GaInMg₆ (P4/mmm) by r²SCAN => reflectance (λ = 450 nm) 81 %, reflectance (λ = 550 nm) 80 %, reflectance (λ = 633 nm) 83 %, reflectance (λ = 650 nm) 84 %
Cu7Ag (C2/m) by r²SCAN => mean Bader atomic volume of copper 11.7 Å^3, mean Bader atomic volume of silver 15.4 Å^3
Bi₂Sr₄O₉ (P2₁/c), chromium-for-bismuth substitution (CrBi), Wyckoff position 4e at (0.33, 0.51, 0.84) by r2SCAN with HSE06 band edges (remark: further charges may be stable) => 300 K emission peak width (FWHM) for capture of a VBM hole by the 0 charge state 0.51 eV
WTaSi₂C₄ (P3m1) by r2SCAN+SOC => formation energy 0.03 eV per atom
Ga₂TeSeS (Cc) by r2SCAN+rVV10 shifted to the HSE06 gap => n (λ = 589 nm, E at 4° to a) 2.95, n (E ∥ b, λ = 589 nm) 3.09, refractive index at 589 nm nearly normal to the ab plane 3.13
UH₈C₁₄O₆(111̄) slab (C2/m), terminated by H (out of H₂C₂), with O, H, C, HC₂ (out of H₂C₂) and C beneath by r2SCAN+rVV10 => perpendicular relaxation of the outermost hydrogen atoms away from the slab's central plane -0.31 Å
Ba3SnTi2O9 (P-3m1) by r²SCAN => formation energy -3.09 eV per atom
Ga₆PdY (P4/mmm) by r²SCAN => mean Bader atomic volume of yttrium 17.5 Å^3, mean Bader atomic volume of palladium 19.6 Å^3, mean Bader atomic volume of gallium 18.2 Å^3
a-Hf₀.₃₃₃₃O₀.₆₆₆₇, strontium-for-hafnium substitution (SrHf) by HSE (remark: this method missed its lab check; a learned potential made the glass) => trap level σ over sites (vertical transition -1 → -2, energies from E_v) 0.28 eV
mitscherlichite (K₂CuCl₄·2H₂O) by r²SCAN => m_e* (DOS) 18 m_0, effective density of states in the conduction band at room temperature 1.9e+21 per cm³, separation between the lowest conduction band and the next one of the same spin 0.00 eV, energy distance to the bottom of the conduction band of opposite spin 3.56 eV, effective mass of a hole (m*_h) 3.7 m_0, density of states effective mass of holes 2.6 m_0
Ga₂IrRhBa (I4̄m2) by r²SCAN => occupation n_4s per Ga atom 1.3, occupied Ga 4s band centre relative to E_F -6.73 eV, occupation n_4p per Ga atom 2.3, occupied Ga 4p band centre relative to E_F -2.85 eV
K₂CuSe₂O₈ (P1̄) by HSE => magnitude of the largest Cu magnetic moment within atomic spheres 0.76 Bohr magnetons
VPtSe₄ (Cm) by r2SCAN+SOC => net spin magnetization 0.09 T
Ag₂NiCo (P6̄m2) by TM => density of electronic states g(E) within roughly 0.2 eV on either side of the Fermi level 0.766 states/eV per atom, spin polarization near the Fermi level -50.75 %, max. atomic spin moment m_s 1.885 Bohr magnetons
L12 Ni3Fe (Pm-3m), -2% uniaxial strain along [110] by HSE => density of electronic states g(E) within roughly 0.2 eV on either side of the Fermi level 0.186 states/eV per atom, spin polarization near the Fermi level 15.43 %, max. atomic spin moment m_s 3.564 Bohr magnetons, ΔE vs. the undeformed cell 4.300 meV/atom, tension-positive uniaxial stress -5.955 GPa; vs measured: unstrained Ni3Fe (Pm-3m): ordered moment 2.75 μB (for Fe, neutron diffraction)
Cr₃CsO₈ (Pnma) by r2SCAN+U => Bader partial charge averaged over Cs sites 0.93 e, Bader partial charge averaged over Cr sites 2.14 e, Bader partial charge averaged over O sites -0.92 e